Calculated properties

- CuPtMg4 in I422: DFT (r2SCAN) partial DOS of Pt 5d states at EF per eV and Pt atom 0.17, partial DOS of Cu 3d states at EF per eV and Cu atom 0.052
- lanthanum phosphide (100) covered by silica(001) [P4_12_12]: r²SCAN+rVV10 minimum distance across the interface d_min 2.16 Å
- AlK3As2 in P-1: r²SCAN+rVV10 average QTAIM charge of K 0.75 e, average QTAIM charge of Al 1.87 e, average QTAIM charge of As -2.06 e
- Zr2B3 in Cmcm: DFT (PBEsol) average volume per atom 11.3 Å³ per atom
- Mg3ZnS3Se in R3m, +0.5% biaxial strain in the (11-20) plane: DFT (r2SCAN) lowest optical phonon frequency at Γ (imaginary shown as negative) 44.70 cm⁻¹, mean high-frequency relative permittivity 4.287, direction-averaged n(0) 2.070
- ScLaNa2SeS3 in Pm, +1% biaxial strain in the (010) plane: r²SCAN50 calculated direct band gap 5.347 eV, E_strained − E_unstrained 1.432 meV per atom, direction-averaged in-plane stress σip (positive for tension) 0.966 GPa
- Ag/Fe: DFT (r2SCAN) interface energy 0.935 J/m^2, separation work per unit interface area 2.50 J/m^2
- Ga4P2AsSb in P3m1: SG4 lowest optical phonon frequency at Γ (imaginary shown as negative) 38.76 cm⁻¹
- C54 TiSi2, +2.4% uniaxial strain along [100], other dimensions held: MACE-MPA-0 (machine-learned potential) lowest optical phonon frequency at Γ (imaginary shown as negative) 176.5 cm⁻¹
- K2Ag2MgCl6 in R-3m: r²SCAN+SOC spin-orbit-induced spin splitting in the valence band 0.00 meV, coefficient α of the SOC-induced valence-band spin splitting 0.00 eV Å, CB spin splitting 0.00 meV, spin-splitting parameter α of the conduction band 0.00 eV Å
- C29H20CoN2O3P in C2: r²SCAN+rVV10 average QTAIM charge of N -1.40 e, average QTAIM charge of H 0.07 e, average QTAIM charge of Co 0.78 e, average QTAIM charge of C 0.05 e, average QTAIM charge of P 2.82 e, average QTAIM charge of O -1.21 e
- Ag3PS4 in Pmn2_1: DFT (LDA) E_f -0.27 eV/atom
- Mo4Y2O15 in P2_1/c: B3LYP a-axis lattice constant 7.079 Å, lattice parameter b 9.641 Å, unit cell dimension c 10.737 Å, lattice angle β 104.57 degrees; vs expt.: a = 6.811, b = 9.583, c = 10.512 Å (monoclinic, single crystal, 293 K, single-crystal X-ray diffraction, on the paper's own axes)
- stannite CuZn2GaSe4 in I-42m: DFT (r2SCAN) (remark: signs depend on the cell's orientation) optical-phonon contribution to the Pockels tensor element r63 -0.47 pm/V, optical-phonon contribution to the Pockels tensor element r41 -0.33 pm/V
- I41/amd Sn(110) on Fm-3m TiC(100), fit 2: r²SCAN+rVV10 work per unit area to separate the interface into two free surfaces 1.33 J/m^2, minimum distance across the interface d_min 2.23 Å, contact potential -0.0627 eV
- La2PBr2 in P-3m1: r²SCAN+rVV10 ε″ (interband, 3 eV) 4.4, ε″ (interband, 5 eV) 3.1
- Ga3Rh4Mg in Pmmm: DFT (r2SCAN) ε″ (interband, 0.5 eV) 22, ε″ (interband, 0.75 eV) 21, ε″ (interband, 1 eV) 22, ε″ (interband, 1.25 eV) 22, ε″ (interband, 1.5 eV) 20, ε″ (interband, 2 eV) 18
- NiRbAsF6 in P3: r²SCAN+U mh (∥ ab) 9.1 mₑ
- Ru3W in Pmm2: DFT (r2SCAN) width of the hyperbolic region 0.00 eV, interband ε2 averaged over 800–2500 nm 59
- C14H14B2N2O12Pt in P-1: r²SCAN+rVV10 shifted to the HSE06 gap photon energy hν at the 1 per micron onset of direct absorption 3.83 eV, calculated absorption edge offset above Eg 0.75 eV, photon energy hν at the 10 per micron onset of direct absorption 4.08 eV, coefficient of direct absorption for 589 nm light 0.00 per μm, ideal solar cell efficiency for a 0.5 μm thick absorber with direct absorption only 0.6 %
- LaLiNa2Cl6 in R3: hybrid DFT (HSE06) calculated minimum direct band gap 6.67 eV, calculated energy gap including spin-orbit interaction 6.55 eV, calculated lowest direct energy gap with spin–orbit effects 6.66 eV
- KHS3 in P21: DFT (r2SCAN) energy above hull (E_hull) 28 meV per atom, E_coh per atom 2.93 eV/atom, ρ_calc 1.96 g/cc
- Nb6O13 in C2/m: DFT (r2SCAN) dip position in the reflection spectrum 480 nm, R at the reflectance dip 11 %
- Ga4MnNi3La2 in P-4m2: DFT (PBEsol) polycrystalline shear wave velocity 1.900 km s⁻¹, Debye temperature derived from elastic moduli 247.3 K
- Sn2CuPd6 in P4_2/mnm: DFT (r2SCAN) ε″ (interband, 0.5 eV) 133, ε″ (interband, 0.75 eV) 49, ε″ (interband, 1 eV) 22, ε″ (interband, 1.25 eV) 16, ε″ (interband, 1.5 eV) 16, ε″ (interband, 2 eV) 12
- Si3Sb4 in P6_3/m: DFT (r2SCAN) calculated energy gap 0.00 eV
- PbRhRuO6 in P312, at 8 GPa: DFT (r2SCAN) average volume per atom 11.4 Å³ per atom
- Nb3SeS4 in R3m: DFT (r2SCAN) E_f -1.26 eV/atom
- AuSbTeO6 in P-31c: DFT (r2SCAN) principal EFG component Vzz at the Sb site 7.11 ×10²¹ V/m², EFG asymmetry (Sb) 0.00, abs(CQ) for Sb 93.4 MHz, position of the highest-frequency peak in the antimony NQR spectrum 28.0 MHz, principal EFG component Vzz at the Te site 5.47 ×10²¹ V/m², EFG asymmetry (Te) 0.00
- TiSn2V3P6O24 in P1: r²SCAN+U ΔE to next VB (same spin) 0.01 eV, depth of the opposite-spin valence-band top below the VBM 1.39 eV
- Na2CeS3 in C2/m: hybrid DFT (HSE06) calculated energy gap 2.46 eV
- UMgSrO5 in C2/c: DFT (r2SCAN) principal EFG component Vzz at the Sr site 12.9 ×10²¹ V/m², EFG asymmetry (Sr) 0.29, abs(CQ) for Sr 95.2 MHz, position of the highest-frequency peak in the strontium NQR spectrum 15.8 MHz, principal EFG component Vzz at the Mg site 1.20 ×10²¹ V/m², EFG asymmetry (Mg) 0.29